Simulation summary

CrAu6Al2 [Fmmm] was studied in DFT (r2SCAN), where its ρλ along the worst axis equals 31.8 ×10⁻¹⁶ Ω m². P6/mmm YSi2(10-10) on P-4m2 InGaP2(001) [zincblende (100)] was studied in r2SCAN+rVV10 with HSE06 band edges (remark: this method failed a lab check: a barrier's change between two metals on one substrate), where its n-type Schottky barrier equals 0.41 eV and its p-type Schottky barrier equals 1.37 eV. Na2W2O7 [Cmc21] was studied in hybrid DFT (HSE06), where its enthalpy of formation equals -2.1 eV atom⁻¹. When Na2W2O7 (Cmce) is measured, the formation enthalpy is -574.8 kcal/mol, or -2.266 eV/atom (298 K). Ta5Fe [P4/mmm] was studied in r2SCAN+SOC, where its total magnetic moment per atom equals 0.1 μ_B/atom. Electrons in Ru2Ge3 [Pbcn] was studied in r2SCAN+SOC (remark: The undoped crystal's own electrons and holes change the coefficient by 10 μV/K or more up to 10¹⁹ per cm³ at 600 K and up to 10²⁰ at 900 K, and the second set's often at heavier doping and lower temperature too. Those values, of which some even have their sign reversed, hang on the gap, and on giving electrons and holes the same relaxation time. In the DFT code and without spin-orbit coupling, HSE06 gives these bands a gap of 0.87 eV), where its maximum PF/τ at room temperature equals 9.7 ×10¹⁰ W/(m K² s), its maximum PF/τ at 600 K equals 21 ×10¹⁰ W/(m K² s) and its maximum PF/τ at 900 K equals 31 ×10¹⁰ W/(m K² s). VRuAg2 [P4/nmm] was studied in DFT (r2SCAN), where its mean atomic volume equals 15 Å3/atom. Within hybrid DFT (HSE06), SrCr3(P2O7)2 [P21/c] is found to have a calculated E_gap of 3.9 eV. Within SevenNet-l3i5 (machine-learned potential), Fe4CoPd2Ni [I4/mmm] is found to have an enthalpy of formation of 0.0 eV atom⁻¹. Holes in TiNb2O7 [Cm] was studied in r2SCAN+SOC (remark: The holes are so heavy that they may hop rather than move in bands, which the calculation assumes), where its maximum PF/τ at room temperature equals 3.3 ×10¹⁰ W/(m K² s), its maximum PF/τ at 600 K equals 4.1 ×10¹⁰ W/(m K² s) and its maximum PF/τ at 900 K equals 4.9 ×10¹⁰ W/(m K² s). Within DFT (r2SCAN), V3Mn2 [P4/mmm] is found to have an ε_2^inter(0.5 eV) of 66, an ε_2^inter(0.75 eV) of 57, an ε_2^inter(1 eV) of 35, an ε_2^inter(1.25 eV) of 25, an ε_2^inter(1.5 eV) of 23 and an ε_2^inter(2 eV) of 20. K3LuSb2 [Ibam] (evaluated at temperature T = 300 K) was studied in r2SCAN+rVV10, where its median phonon mean free path for heat conduction equals 15 nm, its v_median of heat-carrying phonons equals 1.4 km s⁻¹ and its median heat-carrier lifetime equals 9.6 ps. Within DFT (r2SCAN), La3Au8Sn3 [Immm] is found to have a Drude plasma energy ħΩ_p of 3.20 eV, a √⟨v_F²⟩ of 4.81 ×10⁵ m/s, a ρ_0 × λ of 24.5 ×10⁻¹⁶ Ω m², a lowest plasma frequency ω_p of 2.89 eV, an ω_p,max of 3.73 eV and a ρλ product along the best axis of 18.2 ×10⁻¹⁶ Ω m². CeSb [Fm-3m] was studied in r2SCAN+rVV10, where its modulus of rigidity (G) equals 34.2 GPa, its modulus of elasticity in tension equals 84.3 GPa, its transverse contraction ratio equals 0.23, its density ρ equals 6.48 g/cc, its bulk modulus (K) equals 52.3 GPa and its universal anisotropy equals 1.6. Experiment gives it a bulk modulus of 71.5 GPa (powder, high-pressure X-ray diffraction). Within DFT (r2SCAN), perovskite-type CdGeO3 is found to have a density of states effective mass for electrons of 0.23 m_e, an electron effective density of states (Nc) at room temperature of 2.7e+18 cm^-3, an energy separation between the two lowest conduction bands of 2.53 eV, a hole effective mass m_h* of 1.9 m_e, a density of states effective mass of holes of 1.9 m_e and an effective valence band density of states (300 K) of 6.8e+19 cm^-3. Within hybrid DFT (HSE06), Na2UO4 [P2/m] is found to have a calculated minimum vertical gap between the valence and conduction bands of 3.22 eV. FeSiO3 [Pmma] was studied in hybrid DFT (HSE06), where its calculated E_gap equals 3.1 eV.